Simulation summary

Task: estimate the PBEsol+DMFT result for Ru5CoTa2 [#139] (at p = 3 GPa).
Answer: coefficient of the T-linear term in the electronic heat capacity 26.848 mJ/(mol K²)

Task: estimate the r2SCAN meta-GGA result for wurtzstannite SnZnCu2S4.
Answer: isochoric molar heat capacity at 50 K 56.0 J/(mol K), isochoric molar heat capacity at 100 K 110.4 J/(mol K), isochoric molar heat capacity at 200 K 164.8 J/(mol K), isochoric molar heat capacity at 298 K 181.6 J/(mol K), isochoric molar heat capacity at 600 K 195.2 J/(mol K) and isochoric molar heat capacity at 1000 K 197.6 J/(mol K)
Experiment gives SnZnCu2S4 (I-4) a heat capacity of 190 J/(mol K) (polycrystal, 295 K, relaxation calorimetry).